Simulation summary

r2SCAN gives HoFe6Sn6 (No. 71) a V/N of 17 A^3/atom. In the lab, it shows a volume of 17.12 Å³/atom (diffraction).
MACE-MPA-0 (machine-learned potential) gives KRb2Ag3O6 (No. 12) a V/N of 18 A^3/atom.
SevenNet-0 (machine-learned potential) predicts that Co3GaAl2 (No. 139) (I4/mmm order with 56% unlike pairs) has a V/N of 12 A^3/atom.
PET-OMat-S (machine-learned potential) predicts that Co3NiCu8 (No. 164) has a V/N of 11 A^3/atom.
PET-OMAD-S (machine-learned potential) gives AuInGa4Se8 (No. 111) a V/N of 25 A^3/atom.
SevenNet-0+D3(BJ) (machine-learned potential) gives dehydroxylated pyrophyllite (Al2Si4O11) (No. 2) (+0.75% biaxial strain in the (001) plane) a V/N of 13 A^3/atom. Experiment gives unstrained Al2Si4O11 (P-1) a volume of 13.06 Å³/atom (diffraction).
PBEsol gives TiNi2Ga (P4/mmm) (+0.8% biaxial strain in the (001) plane) a V/N of 13 A^3/atom. In experiments on unstrained TiNi2Ga (Fm-3m), the volume is 12.71 Å³/atom (diffraction).
r2SCAN+D3(BJ) predicts that VSeTe (No. 164) has a V/N of 23 A^3/atom.
AM05 gives K2CaCdSb2 (P-4m2) (-1.2% uniaxial strain along [100]) a V/N of 34 A^3/atom.
r2SCAN predicts that Mg2Pd3In5 (No. 36) has a V/N of 20 A^3/atom.
r2SCAN+U gives Np(SeO3)2 (No. 14) a V/N of 15 A^3/atom. Experimentally, it has a volume of 14.45 Å³/atom (296 K, diffraction).
r2SCAN predicts that Sr3Ag (P4/mmm) has a V/N of 42 A^3/atom.
r2SCAN+SOC predicts that HfRe (No. 221) has a V/N of 17 A^3/atom.
r2SCAN predicts that Y3Zr2N4 (No. 12) has a V/N of 15 A^3/atom.
r2SCAN gives Ba3ScInN4 (No. 25) a V/N of 23 A^3/atom.
SCAN+rVV10 gives LiTiNO (No. 59) (remark: doubtful: the cell isn't fully relaxed) a V/N of 9 A^3/atom.
SevenNet-l3i5 (machine-learned potential) gives CdZn3Te4 (No. 160) a V/N of 31 A^3/atom.
r2SCAN gives MgGeF6 (No. 148) a V/N of 12 A^3/atom.
r2SCAN+rVV10 predicts that Ga4Bi3As (No. 215) has a V/N of 29 A^3/atom.
r2SCAN+rVV10 gives Cs2AcBiS4 (P2/m) a V/N of 32 A^3/atom.
r2SCAN gives CaRh3ZnGa (No. 187) a V/N of 17 A^3/atom.
LDA+U gives Sr2ZrHfO6 (No. 225) a V/N of 14 A^3/atom.
r2SCAN+rVV10 gives Bi2MnSe4 (No. 12) a V/N of 26 A^3/atom.
r2SCAN+rVV10 gives C7H6CdN4S2 (No. 14) a V/N of 13 A^3/atom.